Computed values

LaGa2 [P6/mmm, no. 191] | PBEsol | lowest optical phonon at the zone centre (negative if imaginary) 61.48 cm⁻¹ | mean linear thermal expansion coefficient at 300 K 12.01 10⁻⁶/K | thermal expansion coefficient across the c axis at 300 K 12.71 10⁻⁶/K | thermal expansion coefficient along the c axis at 300 K 10.61 10⁻⁶/K | mean Grüneisen parameter at 300 K 1.477 | heat capacity at constant pressure at 300 K 74.46 J/(mol K)
Cu3Ni [P-6m2, no. 187] | PBEsol | lowest optical phonon at the zone centre (negative if imaginary) 80.82 cm⁻¹ | mean linear thermal expansion coefficient at 300 K 13.10 10⁻⁶/K | thermal expansion coefficient across the c axis at 300 K 12.52 10⁻⁶/K | thermal expansion coefficient along the c axis at 300 K 14.26 10⁻⁶/K | mean Grüneisen parameter at 300 K 2.003 | heat capacity at constant pressure at 300 K 96.76 J/(mol K)
full-Heusler YPd2Sn | PET-OMAD-S (machine-learned potential) | lowest optical phonon at the zone centre (negative if imaginary) 69.64 cm⁻¹ | mean linear thermal expansion coefficient at 300 K 20.28 10⁻⁶/K | mean Grüneisen parameter at 300 K 3.256 | heat capacity at constant pressure at 300 K 103.04 J/(mol K) | entropy at 298.15 K 182.20 J/(mol K)
CuPt [P-6m2] | PBEsol | lowest optical phonon at the zone centre (negative if imaginary) 94.44 cm⁻¹ | mean linear thermal expansion coefficient at 300 K 10.40 10⁻⁶/K | thermal expansion coefficient across the c axis at 300 K 8.794 10⁻⁶/K | thermal expansion coefficient along the c axis at 300 K 13.62 10⁻⁶/K | mean Grüneisen parameter at 300 K 2.359 | heat capacity at constant pressure at 300 K 49.52 J/(mol K)
anatase (TiO2), 2.5 GPa | PET-OMAD-S (machine-learned potential) | lowest optical phonon at the zone centre (negative if imaginary) 132.9 cm⁻¹ | mean linear thermal expansion coefficient at 300 K 4.103 10⁻⁶/K | mean Grüneisen parameter at 300 K 0.837 | heat capacity at constant pressure at 300 K 55.89 J/(mol K) | entropy at 298.15 K 51.72 J/(mol K) [measured: TiO2 (anatase, I41/amd) at ambient pressure: linear thermal expansion coefficient 10.2 10⁻⁶/K (polycrystal), heat capacity 56.7 J/(mol K) (298 K), standard entropy 49.92 J/(mol K) (298 K); TiO2 (rutile, P42/mnm) at ambient pressure: Grüneisen parameter 1.721 (298 K, thermal, from Hill average bulk modulus, ultrasonic pulse)]
AlB2-type ZrB2, 10 GPa | PBEsol | lowest optical phonon at the zone centre (negative if imaginary) 485.5 cm⁻¹ | mean linear thermal expansion coefficient at 300 K 3.882 10⁻⁶/K | thermal expansion coefficient across the c axis at 300 K 3.312 10⁻⁶/K | thermal expansion coefficient along the c axis at 300 K 5.020 10⁻⁶/K | mean Grüneisen parameter at 300 K 1.279 | heat capacity at constant pressure at 300 K 46.41 J/(mol K) [measured: ZrB2 (AlB2 type (C32), P6/mmm) at ambient pressure: linear thermal expansion coefficient 5.9 10⁻⁶/K (ceramic); ZrB2 (P6/mmm) at ambient pressure: linear thermal expansion coefficient 6.6 10⁻⁶/K (polycrystal, in the basal plane, 298 to 1023 K, high-temperature X-ray diffraction), linear thermal expansion coefficient 5.9 10⁻⁶/K (along c, 300 K, high-temperature X-ray powder diffraction), heat capacity 11.53 cal/(mol K) (single crystal, 298.15 K)]
AlGaP2 [P-4m2, no. 115] | PET-OMAD-S (machine-learned potential) | lowest optical phonon at the zone centre (negative if imaginary) 112.8 cm⁻¹ | mean linear thermal expansion coefficient at 300 K 3.628 10⁻⁶/K | mean Grüneisen parameter at 300 K 0.502 | heat capacity at constant pressure at 300 K 85.52 J/(mol K) | entropy at 298.15 K 97.72 J/(mol K)
CaF2 [Fm-3m, no. 225] | PBEsol | lowest optical phonon at the zone centre (negative if imaginary) 250.2 cm⁻¹ | mean linear thermal expansion coefficient at 300 K 19.01 10⁻⁶/K | mean Grüneisen parameter at 300 K 1.809 | heat capacity at constant pressure at 300 K 67.77 J/(mol K) | entropy at 298.15 K 69.63 J/(mol K) [measured: linear thermal expansion coefficient 19.5 10⁻⁶/K (fluorite, 273 to 373 K), Grüneisen parameter 1.723 (fluorite, 273.15 K), heat capacity 64.8 J/(mol K) (273 K), standard entropy 68.87 J/(mol K) (fluorite, 298 K)]
fluorite-type BaF2, 8 GPa | PBEsol | lowest optical phonon at the zone centre (negative if imaginary) 235.0 cm⁻¹ | mean linear thermal expansion coefficient at 300 K 9.344 10⁻⁶/K | mean Grüneisen parameter at 300 K 1.284 | heat capacity at constant pressure at 300 K 68.49 J/(mol K) | entropy at 298.15 K 85.17 J/(mol K) [measured: BaF2 (Fm-3m) at ambient pressure: Grüneisen parameter 1.8 (298 K), heat capacity 71.19 J/(mol K) (298.15 K, evaluated compilation), standard entropy 23.03 cal/(mol K) (298 K)]
wurtzite BN | PET-OMAD-S (machine-learned potential) | lowest optical phonon at the zone centre (negative if imaginary) 446.0 cm⁻¹ | mean linear thermal expansion coefficient at 300 K 1.838 10⁻⁶/K | thermal expansion coefficient across the c axis at 300 K 1.581 10⁻⁶/K | thermal expansion coefficient along the c axis at 300 K 2.353 10⁻⁶/K | mean Grüneisen parameter at 300 K 0.836 | heat capacity at constant pressure at 300 K 17.088 J/(mol K) [measured: linear thermal expansion coefficient 2.7 10⁻⁶/K (wurtzite, 296 K), linear thermal expansion coefficient 2.3 10⁻⁶/K (wurtzite, in the basal plane, 300 K), linear thermal expansion coefficient 2.7 10⁻⁶/K (wurtzite, along c, 300 K), heat capacity 16.51 J/(mol K) (w-BN (wurtzite), 300 K)]
Sn [P63/mmc, no. 194] | PET-OMAD-S (machine-learned potential) | lowest optical phonon at the zone centre (negative if imaginary) 25.68 cm⁻¹ | mean linear thermal expansion coefficient at 300 K 5.294 10⁻⁶/K | mean Grüneisen parameter at 300 K 0.568 | heat capacity at constant pressure at 300 K 24.24 J/(mol K) | entropy at 298.15 K 44.95 J/(mol K) [measured: Sn (I41/amd): Grüneisen parameter 2.1, standard entropy 51.5 J/(mol K) (298.15 K); Sn (white tin, I41/amd): heat capacity 26.8 J/(mol K) (293 K); Sn (β, I41/amd): linear thermal expansion coefficient 23.5 10⁻⁶/K (273 to 373 K)]
LiPtIn2 [Fm-3m, no. 225] | PET-OMAD-S (machine-learned potential) | lowest optical phonon at the zone centre (negative if imaginary) 113.8 cm⁻¹ | mean linear thermal expansion coefficient at 300 K 16.70 10⁻⁶/K | mean Grüneisen parameter at 300 K 2.089 | heat capacity at constant pressure at 300 K 96.96 J/(mol K) | entropy at 298.15 K 153.92 J/(mol K)
InScN2 [P-4m2, no. 115] | PBEsol | lowest optical phonon at the zone centre (negative if imaginary) 160.3 cm⁻¹ | mean electronic relative permittivity 6.888 | mean linear thermal expansion coefficient at 300 K 3.229 10⁻⁶/K | mean Grüneisen parameter at 300 K 0.635 | heat capacity at constant pressure at 300 K 76.84 J/(mol K) | entropy at 298.15 K 80.56 J/(mol K)
defect chalcopyrite ZnGa2Se4 | PBEsol | lowest optical phonon at the zone centre (negative if imaginary) 77.33 cm⁻¹ | mean linear thermal expansion coefficient at 300 K 8.640 10⁻⁶/K | mean Grüneisen parameter at 300 K 0.664 | heat capacity at constant pressure at 300 K 165.90 J/(mol K) | entropy at 298.15 K 253.82 J/(mol K) [measured: ZnGa2Se4 (phase not stated): heat capacity 166.6 J/(mol K) (300 K, smoothed values)]
Lu [P63/mmc, no. 194] | PBEsol | lowest optical phonon at the zone centre (negative if imaginary) 71.96 cm⁻¹ | mean linear thermal expansion coefficient at 300 K 8.591 10⁻⁶/K | thermal expansion coefficient across the c axis at 300 K 5.660 10⁻⁶/K | thermal expansion coefficient along the c axis at 300 K 14.45 10⁻⁶/K | mean Grüneisen parameter at 300 K 0.848 | heat capacity at constant pressure at 300 K 25.85 J/(mol K) [measured: linear thermal expansion coefficient 9.9 10⁻⁶/K (hcp, 298 K), linear thermal expansion coefficient 4.8 10⁻⁶/K (in the basal plane, 295 K, CRC Handbook rare-earth table), linear thermal expansion coefficient 20 10⁻⁶/K (along c, 295 K, CRC Handbook rare-earth table), Grüneisen parameter 1.15 (hcp), heat capacity 26.9 J/(mol K) (298.15 K, evaluated compilation)]
half-Heusler LiAlGe | PBEsol | lowest optical phonon at the zone centre (negative if imaginary) 292.6 cm⁻¹ | mean linear thermal expansion coefficient at 300 K 13.72 10⁻⁶/K | mean Grüneisen parameter at 300 K 1.196 | heat capacity at constant pressure at 300 K 66.72 J/(mol K) | entropy at 298.15 K 73.26 J/(mol K)
antifluorite Na2Se | PBEsol | lowest optical phonon at the zone centre (negative if imaginary) 158.5 cm⁻¹ | mean linear thermal expansion coefficient at 300 K 27.23 10⁻⁶/K | mean Grüneisen parameter at 300 K 1.346 | heat capacity at constant pressure at 300 K 74.25 J/(mol K) | entropy at 298.15 K 111.54 J/(mol K)
MgZn2-type BaMg2 | PET-OMAD-S (machine-learned potential) | lowest optical phonon at the zone centre (negative if imaginary) 42.92 cm⁻¹ | mean linear thermal expansion coefficient at 300 K 33.14 10⁻⁶/K | mean Grüneisen parameter at 300 K 1.649 | heat capacity at constant pressure at 300 K 76.26 J/(mol K) | entropy at 298.15 K 130.65 J/(mol K)
delafossite AgInO2 | PBEsol | lowest optical phonon at the zone centre (negative if imaginary) 82.84 cm⁻¹ | mean linear thermal expansion coefficient at 300 K 6.927 10⁻⁶/K | thermal expansion coefficient across the c axis at 300 K 8.619 10⁻⁶/K | thermal expansion coefficient along the c axis at 300 K 3.543 10⁻⁶/K | mean Grüneisen parameter at 300 K 1.052 | heat capacity at constant pressure at 300 K 83.16 J/(mol K)
Ge3C [P-4m2] | PBEsol | lowest optical phonon at the zone centre (negative if imaginary) 96.86 cm⁻¹ | mean linear thermal expansion coefficient at 300 K 5.782 10⁻⁶/K | mean Grüneisen parameter at 300 K 0.846 | heat capacity at constant pressure at 300 K 84.80 J/(mol K) | entropy at 298.15 K 100.04 J/(mol K)
In2AlSb3 [I-4m2, no. 119] | PBEsol | lowest optical phonon at the zone centre (negative if imaginary) 38.57 cm⁻¹ | mean linear thermal expansion coefficient at 300 K 4.830 10⁻⁶/K | mean Grüneisen parameter at 300 K 0.555 | heat capacity at constant pressure at 300 K 142.92 J/(mol K) | entropy at 298.15 K 244.32 J/(mol K)
wurtzite CdSe [P63mc], at 1 GPa | PBEsol | lowest optical phonon at the zone centre (negative if imaginary) 26.74 cm⁻¹ | mean linear thermal expansion coefficient at 300 K 1.683 10⁻⁶/K | mean Grüneisen parameter at 300 K 0.200 | heat capacity at constant pressure at 300 K 48.04 J/(mol K) | entropy at 298.15 K 86.30 J/(mol K) [measured: CdSe (P63mc) at ambient pressure: linear thermal expansion coefficient 3.8 10⁻⁶/K (300 K), heat capacity 49.8 J/(mol K) (300 K), standard entropy 80.3 J/(mol K) (298 K)]
NaTl-type LiCd | PBEsol | lowest optical phonon at the zone centre (negative if imaginary) 119.6 cm⁻¹ | mean linear thermal expansion coefficient at 300 K 25.91 10⁻⁶/K | mean Grüneisen parameter at 300 K 1.504 | heat capacity at constant pressure at 300 K 48.14 J/(mol K) | entropy at 298.15 K 70.24 J/(mol K) [measured: linear thermal expansion coefficient 38 10⁻⁶/K (293 K)]
IrSn2 [Fm-3m, no. 225] | PBEsol | lowest optical phonon at the zone centre (negative if imaginary) 145.2 cm⁻¹ | mean linear thermal expansion coefficient at 300 K 9.868 10⁻⁶/K | mean Grüneisen parameter at 300 K 2.002 | heat capacity at constant pressure at 300 K 74.70 J/(mol K) | entropy at 298.15 K 121.17 J/(mol K)
In3AlP4 [P-4m2, no. 115] | PBEsol | lowest optical phonon at the zone centre (negative if imaginary) 57.87 cm⁻¹ | mean linear thermal expansion coefficient at 300 K 4.098 10⁻⁶/K | mean Grüneisen parameter at 300 K 0.573 | heat capacity at constant pressure at 300 K 177.68 J/(mol K) | entropy at 298.15 K 235.92 J/(mol K)
C15 YRh2 | PBEsol | lowest optical phonon at the zone centre (negative if imaginary) 69.95 cm⁻¹ | mean linear thermal expansion coefficient at 300 K 8.589 10⁻⁶/K | mean Grüneisen parameter at 300 K 1.905 | heat capacity at constant pressure at 300 K 73.80 J/(mol K) | entropy at 298.15 K 107.94 J/(mol K)
Ca2Pb [Fm-3m, no. 225] | PET-OMAD-S (machine-learned potential) | lowest optical phonon at the zone centre (negative if imaginary) 121.7 cm⁻¹ | mean linear thermal expansion coefficient at 300 K 31.64 10⁻⁶/K | mean Grüneisen parameter at 300 K 2.380 | heat capacity at constant pressure at 300 K 77.97 J/(mol K) | entropy at 298.15 K 135.81 J/(mol K) [measured: Ca2Pb (Pnma): standard entropy 25.2 cal/(mol K) (298 K)]
M'-YTaO4 | PBEsol | lowest optical phonon at the zone centre (negative if imaginary) 119.7 cm⁻¹ | mean linear thermal expansion coefficient at 300 K 7.641 10⁻⁶/K | mean Grüneisen parameter at 300 K 1.329 | heat capacity at constant pressure at 300 K 114.96 J/(mol K) | entropy at 298.15 K 114.12 J/(mol K) [measured: standard entropy 115.6 J/(mol K) (M' monoclinic, powder, 298 K, cryogenic heat capacity measurements); YTaO4 (C2/c): linear thermal expansion coefficient 10 10⁻⁶/K (polycrystal, 298 to 1673 K, push-rod dilatometry)]
alpha′-Ag3In [Pm-3m, no. 221], 5 GPa | PBEsol | lowest optical phonon at the zone centre (negative if imaginary) 109.8 cm⁻¹ | mean linear thermal expansion coefficient at 300 K 15.11 10⁻⁶/K | mean Grüneisen parameter at 300 K 2.502 | heat capacity at constant pressure at 300 K 101.28 J/(mol K) | entropy at 298.15 K 168.08 J/(mol K) [measured: Ag3In (alloy, P63/mmc) at ambient pressure: linear thermal expansion coefficient 18.63 10⁻⁶/K (343 to 523 K, thermomechanical analysis)]
epsilon-HfH2 [I4/mmm] | PBEsol | lowest optical phonon at the zone centre (negative if imaginary) 1091 cm⁻¹ | mean linear thermal expansion coefficient at 300 K 5.525 10⁻⁶/K | mean Grüneisen parameter at 300 K 1.342 | heat capacity at constant pressure at 300 K 29.481 J/(mol K) | entropy at 298.15 K 40.92 J/(mol K)
chalcopyrite ZnSnSb2 | PBEsol | lowest optical phonon at the zone centre (negative if imaginary) 42.75 cm⁻¹ | mean linear thermal expansion coefficient at 300 K 5.715 10⁻⁶/K | mean Grüneisen parameter at 300 K 0.631 | heat capacity at constant pressure at 300 K 96.48 J/(mol K) | entropy at 298.15 K 168.64 J/(mol K)
RuCu [P-6m2] | PET-OMAD-S (machine-learned potential) | lowest optical phonon at the zone centre (negative if imaginary) 132.2 cm⁻¹ | mean linear thermal expansion coefficient at 300 K 8.872 10⁻⁶/K | thermal expansion coefficient across the c axis at 300 K 5.850 10⁻⁶/K | thermal expansion coefficient along the c axis at 300 K 14.92 10⁻⁶/K | mean Grüneisen parameter at 300 K 1.927 | heat capacity at constant pressure at 300 K 48.04 J/(mol K)